Simulation summary

hcp iron (Fe) was studied in DFT-LDA, where its third-law entropy at 298.15 K equals 22.24 J/(mol K). Measurements on Fe (Im-3m) find a standard entropy of 27.3 J/(mol K) (298.15 K, evaluated compilation). Within GGA-PBEsol, palladium monosilicide (PdSi) (P4/nmm) is found to have a third-law entropy at 298.15 K of 58.16 J/(mol K). B<sub>5</sub>N<sub>4</sub>As (I-4) was studied in r2SCAN meta-GGA, where its third-law entropy at 298.15 K equals 59.33 J/(mol K). NbPt (P4/mmm) was studied in PET-OMAD-S (machine-learned potential), where its third-law entropy at 298.15 K equals 71.46 J/(mol K). InGaS<sub>2</sub> (I4/mcm) was studied in PET-OMAD-S (machine-learned potential), where its third-law entropy at 298.15 K equals 138.76 J/(mol K). Within PET-OMAD-S (machine-learned potential), ZrSi<sub>2</sub>O<sub>6</sub> (P-31m) is found to have a third-law entropy at 298.15 K of 110.34 J/(mol K). scandium oxysulfide (Sc2O2S) (P-3m1) was studied in r2SCAN meta-GGA, where its third-law entropy at 298.15 K equals 90.90 J/(mol K). As measured, Sc2O2S (hexagonal, P63/mmc) has a standard entropy of 90.8 J/(mol K) (298 K). Within r2SCAN meta-GGA, Ga<sub>2</sub>SbBi (P-4m2) is found to have a third-law entropy at 298.15 K of 164.20 J/(mol K). Within r2SCAN meta-GGA, strontium nitride fluoride (Sr2NF) (R-3m) is found to have a third-law entropy at 298.15 K of 122.04 J/(mol K). Within GGA-PBEsol, CaInN (P4/nmm) is found to have a third-law entropy at 298.15 K of 86.85 J/(mol K). YVB4 (P6/mmm) was studied in r2SCAN meta-GGA, where its third-law entropy at 298.15 K equals 72.06 J/(mol K). Al<sub>3</sub>GaPAs<sub>3</sub> (R3m) was studied in GGA-PBEsol, where its third-law entropy at 298.15 K equals 217.52 J/(mol K). Within r2SCAN meta-GGA, anti-CdI2-type Ti2O (P-3m1) is found to have a third-law entropy at 298.15 K of 57.18 J/(mol K). ScInN<sub>2</sub> (I4<sub>1</sub>/amd) was studied in r2SCAN meta-GGA, where its third-law entropy at 298.15 K equals 79.84 J/(mol K). Within PET-OMAD-S (machine-learned potential), calcium magnesium silicide (CaMgSi) (P4/nmm) is found to have a third-law entropy at 298.15 K of 83.73 J/(mol K). Ga3AsSb2 (P3m1) was studied in r2SCAN meta-GGA, where its third-law entropy at 298.15 K equals 215.88 J/(mol K). Ca<sub>2</sub>PCl (R-3m) was studied in PET-OMAD-S (machine-learned potential), where its third-law entropy at 298.15 K equals 130.56 J/(mol K). Within r2SCAN meta-GGA, scandium monotelluride (ScTe) (P-6m2) is found to have a third-law entropy at 298.15 K of 75.82 J/(mol K). SiGe (P-3m1) was studied in PET-OMAD-S (machine-learned potential), where its third-law entropy at 298.15 K equals 53.20 J/(mol K). Within GGA-PBEsol, chromium nitride (CrN) (P-6m2) is found to have a third-law entropy at 298.15 K of 23.82 J/(mol K). When CrN (Fm-3m) is measured, the standard entropy is 37.7 J/(mol K) (298 K). SrCa<sub>2</sub>S<sub>3</sub> (P-3m1) was studied in r2SCAN meta-GGA, where its third-law entropy at 298.15 K equals 178.80 J/(mol K). BaCa<sub>2</sub>Bi<sub>2</sub> (P-3m1) was studied in r2SCAN meta-GGA, where its third-law entropy at 298.15 K equals 231.70 J/(mol K). titanium monoselenide (TiSe) (P-6m2) was studied in PET-OMAD-S (machine-learned potential), where its third-law entropy at 298.15 K equals 53.04 J/(mol K). MgBe<sub>2</sub>As<sub>2</sub> (P-3m1) was studied in PET-OMAD-S (machine-learned potential), where its third-law entropy at 298.15 K equals 123.85 J/(mol K). Within GGA-PBEsol, SrCuP (P-6m2) is found to have a third-law entropy at 298.15 K of 98.70 J/(mol K). HgInSbSe (R3m) was studied in PET-OMAD-S (machine-learned potential), where its third-law entropy at 298.15 K equals 189.08 J/(mol K). Within PET-OMAD-S (machine-learned potential), Sc2AsSe (P4/mmm) is found to have a third-law entropy at 298.15 K of 121.28 J/(mol K). Al<sub>2</sub>GaN<sub>3</sub> (P-3m1) was studied in GGA-PBEsol, where its third-law entropy at 298.15 K equals 80.22 J/(mol K). Within PET-OMAD-S (machine-learned potential), CuSiAsS (R3m) is found to have a third-law entropy at 298.15 K of 113.40 J/(mol K). Within GGA-PBEsol, NbVMo2 (P4/mmm) is found to have a third-law entropy at 298.15 K of 112.32 J/(mol K). Sr2OTe (P4/nmm) was studied in GGA-PBEsol, where its third-law entropy at 298.15 K equals 148.44 J/(mol K). ScInSe<sub>2</sub> (R-3m) was studied in GGA-PBEsol, where its third-law entropy at 298.15 K equals 166.32 J/(mol K).